First-principles data

Calculations on Na2ZnSi3O8 (P2_1) with r²SCAN (remark: signs depend on the cell's orientation) yield an ionic contribution to the electro-optic coefficient r32 of -0.20 pm/V, an ionic contribution to the electro-optic coefficient r12 of -0.23 pm/V, an ionic contribution to the electro-optic coefficient r61 of -0.19 pm/V, an ionic contribution to the electro-optic coefficient r22 of 0.15 pm/V, an ionic contribution to the electro-optic coefficient r52 of -0.11 pm/V and an ionic contribution to the electro-optic coefficient r41 of -0.10 pm/V.
Calculations on URuAsO (P4/nmm) with r²SCAN yield a calculated band gap E_g of 0.00 eV.
Calculations on intermetallic TiRuPtGa (I-4m2) with r²SCAN yield a Ti-site V_zz of -0.88 ×10²¹ V/m², an asymmetry parameter of the electric field gradient at Ti of 0.00, a magnitude of the Ti quadrupole coupling constant of 5.26 MHz, a frequency of the uppermost Ti NQR line of 1.13 MHz, a Ru-site V_zz of 4.77 ×10²¹ V/m² and an asymmetry parameter of the electric field gradient at Ru of 0.00.
Calculations on nickel hafnium sulfide (NiHf2S4) (Cm) (600 K) with r²SCAN yield a phonon thermal conductivity of 4.2 W/(m K), an isotopically pure κ_ph of 4.2 W/(m K), a lattice thermal conductivity of a polycrystal with 100 nm grains of 2.6 W/(m K), a thermal diffusivity due to phonons of 2.0 mm²/s, a constant-volume heat capacity of 2.12 MJ/(m³ K) and a heat-capacity-weighted relative anharmonic linewidth (% of phonon frequency) of 4.1.
With r2SCAN+rVV10, we obtain for CsUTe6 (Pnma) a Cs 5p electron count per atom (filled states) of 6.0, a centre of gravity of the occupied Cs 5p states with respect to the top of the valence band of -8.85 eV, a U 6d electron count per atom (filled states) of 2.7, a U 5f electron count per atom (filled states) of 2.9, a centre of gravity of the occupied U 5f states with respect to the top of the valence band of -0.86 eV and a Te 5s electron count per atom (filled states) of 1.8.
Calculations on rubidium yttrium oxide (RbYO2) (R-3m) with r²SCAN yield a phonon thermal conductivity κ_ph in the direction where it is highest, from the Boltzmann equation with r2SCAN at 300 K of 9.15 W/(m K) and a lattice thermal conductivity enhancement on isotopic purification at 300 K (r2SCAN) of 0.73 %.
Calculations on Li2NiMn(PO4)2 (P2_1/m) with r2SCAN+U yield an E above hull of 4 meV/atom and a density of 3.66 g cm⁻³.
With r²SCAN, we obtain for Co3Ni4Rh2 (C2/m) a V/N of 11.5 Å³/atom.
With r2SCAN and HSE06, we obtain for strontium yttrium fluoride (Sr2YF8) (P-1) a frequency ω of the strongest infrared-active mode of 242 cm^-1, an intensity of the strongest IR band of 291 km/mol, a total infrared absorption intensity of 2682 km/mol and a highest polar longitudinal optical phonon frequency of 458 cm^-1.
With PBEsol+DMFT, we obtain for Pr2Mn4Si3Ge (Amm2) (remark: 4f levels left out) a calculated band gap E_g of 0.00 eV.
Calculations on intermetallic YPt4Ga6 (P-6m2) with r²SCAN yield an unscreened plasma energy of the conduction electrons of 5.09 eV, a lowest principal unscreened plasma frequency of 4.52 eV, an energy of the lowest plasmon mode of 15.16 eV, a plasmonic quality factor −ε_1/ε_2 at 633 nm of 0.57, a fraction of incident sunlight absorbed by an opaque specimen of 34 % and a VLT (10 nm film) of 28 %.
With HSE06 + SOC, we obtain for an In0.25Al0.375Ga0.375As/InGaAs (In content 31.25%) heterostructure, (001) orientation, at the in-plane lattice constant of In0.375Al0.625As a band offset CBM(In0.3125Ga0.6875As) − CBM(In0.25Al0.375Ga0.375As) of -0.423 eV, a band offset VBM(In0.25Al0.375Ga0.375As) − VBM(In0.3125Ga0.6875As) of -0.185 eV, a calculated E_g(In0.25Al0.375Ga0.375As) of 1.33 eV and a calculated E_g(In0.3125Ga0.6875As) of 0.719 eV.
With AM05, we obtain for PbZn3Se2Te2 (Pm) a calculated direct band gap of 1.589 eV.
Calculations on the (10-11) surface of 2H-AgGaO2 (P63/mmc) (ending in half a plane of Ga over O, from the bulk band edges) with HSE06 yield a VBM depth below vacuum of 5.66 eV.
Calculations on strontium niobium oxide (Sr4Nb3O10) (I4/mmm) (pH: 7) with a Pourbaix diagram (r2SCAN, with tabulated energies of ions and oxides) yield an energy above the Pourbaix hull at pH = 7 and E = 1.23 V of 0.54 eV/atom, a fraction of atoms, not counting oxygen and hydrogen, that pass into solution or the gas phase at pH 7 and a potential of 1.23 V of 46 % and a PBR based on oxygen-containing solid products (pH 7, 1.23 V) of 0.7.
With optB88-vdW, we obtain for substitutional cadmium on the silicon site (CdSi) in A15 Nb3Si (Pm-3n) (1 in every 8 substituted) (remark: doubtful: it includes the strain energy of another functional's geometry) a substitution energy E_sub of 2.07 eV.
Calculations on substitutional silicon on the arsenic site (SiAs) in AuGeAs (C2) (under the most favorable growth conditions for the defect) with r2SCAN with HSE06 band edges yield a formation energy for E_F in the middle of the band gap of 0.38 eV.
Calculations on GdY3(PO4)4 (Cm) with r²SCAN yield a pressure coefficient of the band gap dE_g/dP of 50.8 meV/GPa, a calculated ∂E_g/∂(ln V) of -7.29 eV, a fractional change in magnetic moment per fractional change in volume of 0.01 and a bulk modulus B of 144 GPa.
Calculations on intermetallic Sc4IrGa12 (Im-3m) with r²SCAN yield a density of 6.97 g cm⁻³, an energy above the convex hull of competing phases of 14 meV/atom, a crystal binding energy relative to isolated atoms of 3.93 eV/atom and a DOS at E_F of 0.27 per eV per atom.
With r²SCAN, we obtain for Sc6GeAs3S2 (C2/m) a stiffness coefficient c46 of -7.1 GPa.
With r2SCAN+rVV10, we obtain for barium thorium zirconium arsenide (Ba3Th2ZrAs6) (C2/m) an As 4s electron count per atom (filled states) of 1.6, a centre of gravity of the occupied As 4s states with respect to the top of the valence band of -9.60 eV, an As 4p electron count per atom (filled states) of 4.2 and a centre of gravity of the occupied As 4p states with respect to the top of the valence band of -1.66 eV.
Calculations on CoZnSn (Pnma) with r²SCAN yield a Sn 5p electron count per atom (filled states) of 3.2 and a barycentre of the filled part of the Sn 5p band referenced to the Fermi energy of -3.44 eV.
With r2SCAN with HSE06 band edges, we obtain for a vacant sulfur site (VS) in KHfS2F (P2_1/m) (crystallographic site 2e at (0.66, 0.25, 0.37), synthesis conditions most favoring the defect) (remark: further charges may be stable) a formation energy at the VBM for charge state +2 of -2.65 eV.
With HSE06, we obtain for intermetallic Mg2Zr2Al (I4/mmm) a calculated band gap E_g of 0.00 eV.
With HISS, we obtain for intermetallic Nb2MnVPt4 (Cmmm) a calculated band gap E_g of 0.00 eV.
Calculations on barium strontium cadmium bromide (BaSrCdBr6) (Imm2) with r²SCAN yield a frequency of the lowest Γ-point optical mode (negative values denote imaginary frequencies) of -58.87 cm^-1, a direction-averaged optical dielectric constant of 3.534 and a n_∞ (orientational average) of 1.880.
Calculations on cubic germanium telluride (111) covered by cobalt disilicide (111) with r2SCAN+rVV10 with HSE06 band edges (remark: this method failed a lab check: a barrier's change between two metals on one substrate) yield an n-type barrier height of 0.49 eV and a p-type barrier height of -0.21 eV.
With r2SCAN+rVV10 with HSE06 band edges, we obtain for a sulfur-on-cadmium antisite (SCd) in Cd4Te3S (Pmn2_1) (2a site at (0, 0.83, 0.46)) (remark: further charges may be stable) a zero-phonon line energy E_ZPL for capture of a hole by the defect with charge -2 of 1.07 eV, a relaxation energy for hole capture in charge state -2 of 0.24 eV, an average vibrational quantum for hole capture by a center of charge -2 of 13 meV, a lower-bound Huang-Rhys factor for capture of a hole by the defect with charge -2 of 19.2, a classical activation energy for non-radiative capture of a hole by the defect with charge -2 of 0.70 eV and a PL peak position for radiative hole capture by the -2 charge state of 0.82 eV.
With r²SCAN, we obtain for NiSc6Se5 (C2/m) (remark: metallic, and in good metals electrons carry most of the heat) a bulk modulus divided by modulus of rigidity of 1.41, a longitudinal wave speed c_L of 5.34 km/s, a v_t of 3.22 km/s, a mean acoustic wave velocity of 3.56 km/s, a θ_Debye of 388 K and an amorphous limit of the lattice thermal conductivity of 0.88 W/(m K).
Calculations on cobalt nickel zinc silicide (CoNi4Zn2Si8) (I-4m2) with r²SCAN yield an E_f of -0.35 eV/atom.
Calculations on Cu (Fm-3m) (+1.5% uniaxial strain along [001]) with EAM (force field) yield a strain energy E_s of 0.575 meV/atom and an axial stress under uniaxial loading (tensile positive) of 1.069 GPa.
With r²SCAN, we obtain for lanthanum gallium silicide (La2Ga3Si) (Pmm2) an imaginary part of the dielectric constant due to interband transitions at 0.5 eV of 11, an imaginary part of the dielectric constant due to interband transitions at 0.75 eV of 6.4, an imaginary part of the dielectric constant due to interband transitions at 1 eV of 12, an imaginary part of the dielectric constant due to interband transitions at 1.25 eV of 25, an imaginary part of the dielectric constant due to interband transitions at 1.5 eV of 34 and an imaginary part of the dielectric constant due to interband transitions at 2 eV of 16.